Calculated properties

crystal & symmetry & case & functional & remark & result & experimental value \\
\hline
KF$_3$ & R$\bar{3}$m & - & r2SCAN+rVV10 & - & static dielectric constant κ 6.9 & - \\
Ba$_2$ZnWO$_6$ & R$\bar{3}$m & - & r2SCAN & - & mean atomic volume 13.9 Å³ per atom & Ba2ZnWO6 (Fm-3m): volume = 13.37 Å³/atom (diffraction) \\
FeSb$_2$O$_6$ & P4$_2$/mnm & - & r2SCAN & - & ρ 6.36 g cm⁻³; formation energy with respect to competing phases 12 meV atom⁻¹; crystal binding energy relative to isolated atoms 4.53 eV/atom; Fermi-level density of states 0.18 per eV per atom & - \\
defect chalcopyrite HgIn$_2$Se$_4$ & - & - & r2SCAN & - & formation energy per atom -0.60 eV/atom & - \\
MoSiAs & P4/nmm & - & PBEsol & - & average DOS within approximately ±0.2 eV of the Fermi level 0.570 states/eV per atom; polycrystalline shear modulus in the Voigt-Reuss-Hill approximation 89.78 GPa; VRH Young's modulus 230.4 GPa; elastic stiffness c11 249.3 GPa; elastic stiffness c12 153.7 GPa; elastic stiffness c13 120.0 GPa & - \\
In & I4/mmm & - & PBEsol & - & ρ 7.442 g cm⁻³; mean NN distance 3.278 angstrom & density = 7.29 g/cm³ (distorted cubic close-packed, 298 K) \\
wurtzite MnO & - & double counting: following, kelvin: 600 & PBEsol+DMFT at 600 K, paramagnetic & - & gap in the paramagnetic DMFT spectral function 2.3 eV; largest long-lived local moment of the paramagnet along a single axis from dynamical mean-field theory 4.8 μ_B; maximum DMFT instantaneous local moment √⟨m_z²⟩ 4.83 μ_B & MnO (Fm-3m): band gap = 3.6 eV (298 K) \\
SnReS$_2$Se$_2$ & P3m1 & +1.5% (0001) biaxial strain & PBE+D3(BJ) & - & mean atomic volume 21.4 Å³ per atom & - \\
Mo$_3$Ag & Pm$\bar{3}$n & - & PET-OMat-S (machine-learned potential) & - & formation energy per atom 0.41 eV/atom & - \\
KCaF3 & Cmcm & temperature: 300 & r2SCAN & - & maximum directional lattice thermal conductivity at 300 K from the Boltzmann transport equation with r2SCAN 3.64 W/m·K; lowest principal lattice thermal conductivity at 300 K from the phonon Boltzmann equation with r2SCAN force constants 1.57 W/m·K; max-to-min anisotropy ratio of the phonon thermal conductivity at 300 K from r²SCAN BTE calculations 2.31; isotopically pure average lattice thermal conductivity at 300 K (r2SCAN, BTE) 2.64 W/m·K; mean relative spectral width of the phonon modes at 300 K from Boltzmann transport theory at the r²SCAN level 4.1 %; coherence fraction κ$_C$/(κ$_P$ + κ$_C$) at 300 K from r2SCAN BTE calculations 15 % & - \\
La$_2$FePdO$_6$ & C2/m & - & r2SCAN & the magnetic order is undecided & energy advantage of parallel spin alignment over the best alternative arrangement -0.1 meV per magnetic atom & - \\
U2NiC2 & I4/mmm & no spin & r2SCAN & - & shear modulus μ 44.4 GPa; Young's modulus (Y) 123 GPa & - \\
Li$_5$Sn$_2$ & R$\bar{3}$m & - & PBEsol & - & unit-cell parameter a 4.666 angstrom; cell parameter along the c axis 19.56 angstrom; ρ 3.676 g cm⁻³; mean NN distance 2.755 angstrom & a = 4.74, c = 19.83 Å (diffraction), density = 3.54 g/cm³ (rhombohedral, from lattice constants) \\
TaVC$_2$ & R$\bar{3}$m & - & r2SCAN & - & mean atomic volume 10.1 Å³ per atom & - \\
MnCoP & Pnma & - & PBE & - & maximum atomic magnetic moment μ$_{max}$ 2.64 μ_B; J$_s$ 1.03 T; abs(P(E$_F$)) 11 %; energy advantage of parallel spin alignment over the best alternative arrangement 123 meV per magnetic atom & saturation moment per atom = 1 μB (approximate) \\
SnO$_2$ & P$\bar{3}$m1 & - & r2SCAN+D3(BJ) & - & mean atomic volume 13.2 Å³ per atom & SnO2 (P42/mnm): volume = 11.97 Å³/atom (diffraction) \\
ZrGeO$_4$ & I$\bar{4}$m2 & - & PBE & - & polycrystalline shear modulus in the Voigt-Reuss-Hill approximation 54.24 GPa; VRH Young's modulus 146.7 GPa; elastic stiffness c11 280.9 GPa; elastic stiffness c12 91.96 GPa; elastic stiffness c13 126.1 GPa & - \\
WReFe$_2$B$_2$ & Pmn2$_1$ & - & r2SCAN & - & maximum atomic magnetic moment μ$_{max}$ 2.19 μ_B; J$_s$ 0.00 T; abs(P(E$_F$)) 0.0 %; energy advantage of parallel spin alignment over the best alternative arrangement -14 meV per magnetic atom & - \\
As$_2$TeSe & P2$_1$/m & - & vdW-DF-cx & - & net spin moment 0.00 Bohr magnetons per atom & - \\
K$_2$CuBi & Cmcm & - & r2SCAN+rVV10 & - & frequency of the lowest Γ-point optical mode -30 cm-1; highest optical phonon frequency for q → 0 including the nonanalytic term 225 cm-1 & - \\
Y$_2$ScGaN$_4$ & R$\bar{3}$m & at the lattice parameters of Y$_2$ScInN$_4$ & PBE & - & theoretical smallest valence-to-conduction band gap at the same k-point 1.482 eV & - \\
La$_5$LuIn$_2$ & Pmmm & - & r2SCAN & - & ρ 7.22 g cm⁻³; crystal binding energy relative to isolated atoms 3.96 eV/atom; Fermi-level density of states 1.03 per eV per atom & - \\
AgNO$_3$·H$_2$O & C2 & - & r2SCAN+D4 & - & conduction-band density of states effective mass 2.38 mₑ; minimum energy separation to the next conduction band for states near the CBM 0.39 eV; effective electron mass m$_n$* in the direction of lowest mass 0.72 mₑ; energy separation to the next conduction band at the CBM 0.43 eV; hole density-of-states effective mass 10.53 mₑ; minimum splitting between the top two valence bands near the VBM 0.02 eV & - \\
Al$_3$BO$_6$ & P2$_1$ & - & r2SCAN & - & formation energy per atom -3.11 eV/atom & - \\